Sr₂MnTaO₆ [P2₁/c, #14] was studied in r²SCAN+U, where its volume equals 12.6 Å³/atom.
Within HSE06, YRh [P63/mmc] is found to have a volume of 21.9 Å³/atom. Experimentally, YRh (Pm-3m) has a volume of 19.77 Å³/atom (diffraction).
Within r²SCAN0, RhHf₇(P₂O₇)₈ [P1, #1] is found to have a volume of 14.2 Å³/atom.
Within LDA+SOC, 1T-TaS2 [P-3m1] is found to have a volume of 17.9 Å³/atom. In experiments on TaS2 (Fmm2), the volume is 35.06 Å³/atom (diffraction).
D022 NbAl3 [I4/mmm] was studied in HSE06, where its volume equals 15.7 Å³/atom.
Sc₃Ru₃BP₂ [P6̄2m, #189] was studied in r2SCAN, where its volume equals 14.1 Å³/atom.
Cu8Au4Ga [Pmm2] was studied in r2SCAN, where its volume equals 14.1 Å³/atom.
L12 titanium trialuminide [Pm3̄m, #221] (+0.5% biaxial strain in the (001) plane) was studied in PBEsol, where its volume equals 15.5 Å³/atom.
Ti3VPd [Ima2] was studied in r2SCAN, where its volume equals 16.1 Å³/atom.
IrNi3Cu3 [I4mm] was studied in PBEsol, where its volume equals 11.5 Å³/atom.
Pb₂In₂STe₄ [P3̄m1, #164] was studied in rev-vdW-DF2, where its volume equals 31.1 Å³/atom.
zeta′-Au₅Sn was studied in SevenNet-0 (machine-learned potential) (remark: doubtful: it relaxed to a cell whose proportions differ from the given one's by over 8%), where its volume equals 19.2 Å³/atom. Experiment gives it a volume of 17.88 Å³/atom (diffraction).
YSbO₃ [R3m, #160] (at 1.5 GPa) was studied in r2SCAN, where its volume equals 17.3 Å³/atom.
Within PBEsol, CaAu₂Ga₈ [I4/mmm, #139] is found to have a volume of 19.1 Å³/atom.
Pd6InSb [P4/mmm] was studied in N12, where its volume equals 15.9 Å³/atom.
Within r²SCAN+rVV10, Sc₅GeTe₅ [C2/m, #12] is found to have a volume of 26.2 Å³/atom.
Within r2SCAN, Zn₂SnGeAs₄ [I4̄, #82] is found to have a volume of 23.9 Å³/atom.
Within r²SCAN+D4, topaz-OH (Al₂SiO₄(OH)₂) [Pnma, #62] is found to have a volume of 8.0 Å³/atom.
CuAu₂Zn [I4̄m2, #119] was studied in r2SCAN, where its volume equals 15.1 Å³/atom.
Ti₂NbSe [P4/nmm, #129] was studied in r2SCAN, where its volume equals 18.7 Å³/atom.
Al₉Y₃N₂ [P3̄m1, #164] was studied in HSE06, where its volume equals 18.5 Å³/atom.
Cs₅TlPb₈ [R3̄m, #166] was studied in r2SCAN, where its volume equals 44.9 Å³/atom.
Within LAK, TaSiGe [P3₂12, #153] is found to have a volume of 15.6 Å³/atom.
Within PBEsol, Ba₃Sc₂Cu₂O₅S₂ [I4/mmm, #139] is found to have a volume of 16.2 Å³/atom.